First-principles data

Crystal  Symmetry  Case  Method  Result  observed
ZnInGaSe4  I-4, No. 82  -  r²SCAN  powder SHG coefficient 32.7 pm/V; d_max for E(2ω) ∥ E(ω) 44.7 pm/V; Miller δ 0.157 pm/V  -
cubic KTO  -  ε_[110] = +1.5%, uniaxial  HSE06  theoretical Eg (direct) 4.049 eV  unstrained KTaO3 (Pm-3m): smallest direct gap = 4.15 eV (295 K, spectroscopic ellipsometry)
MgPd2Au3  P-1, No. 2  -  r²SCAN  Vzz at the Mg nucleus -0.43 ×10²¹ V/m²; (Vxx − Vyy)/Vzz at the Mg site 0.25; size of the Mg NMR quadrupolar coupling CQ 2.07 MHz; highest-frequency Mg NQR line 0.612 MHz  -
YCd2PO6  R-3, No. 148  -  HSE06  theoretical Eg (direct) 3.668 eV  -
Sr2NpTiO6  C2/m, No. 12  -  r2SCAN+U  energy above the convex hull 54 meV per atom; density 6.62 g cm⁻³  -
Hf5Te4  I4/m  (110) surface  the study of adsorption in HSE06 (starting from r2SCAN's structures)  hydrogen adsorption energy calculated with the HSE06 hybrid functional -0.291 eV  -
Cd2Ge2P3Sb  C2, No. 5  -  PBEsol  lowest zone-centre optic mode frequency (negative when imaginary) 48.53 1/cm  -
CuMg14ZnO16  Pmmm, No. 47  -  r²SCAN  dE_g/dP -5.8 meV/GPa; theoretical band gap volume deformation potential 0.98 eV; hydrostatic bulk modulus 169 GPa  -